Simulation summary

With DFT-HSE06, we obtain for Sn2MnY6 (P-62m) a theoretical bandgap energy of 0.00 eV. Calculations on ReCuF6 (P-1) with DFT-HSE06 yield a theoretical bandgap energy of 2.18 eV. With DFT-HSE06, we obtain for AgSb2 (P-3m1) a theoretical bandgap energy of 0.00 eV. Calculations on ZnBa2S3 (Pnma) (+1.6% equibiaxial strain in (001), other strain components zero) with optB88-vdW yield a theoretical bandgap energy of 2.03 eV. Experiment gives unstrained ZnBa2S3 (Pnma) a band gap of 3.18 eV (powder, optical absorption spectrum). With an optimally tuned hybrid with spin-orbit coupling, we obtain for CdAsP (Pna21) a theoretical bandgap energy of 1.89 eV. With HISS, we obtain for Ta2NiO6 (P4_2/mnm) (at the r2SCAN+U geometry) a theoretical bandgap energy of 5.23 eV. Calculations on ZrTiSe2H2Br2 (R3m) (-1.5% biaxial strain in the (0001) plane) with GW (G0W0@r²SCAN) yield a theoretical bandgap energy of 2.39 eV. With DFT-r2SCAN, we obtain for GaLiSiF6 (P312) a theoretical bandgap energy of 5.05 eV.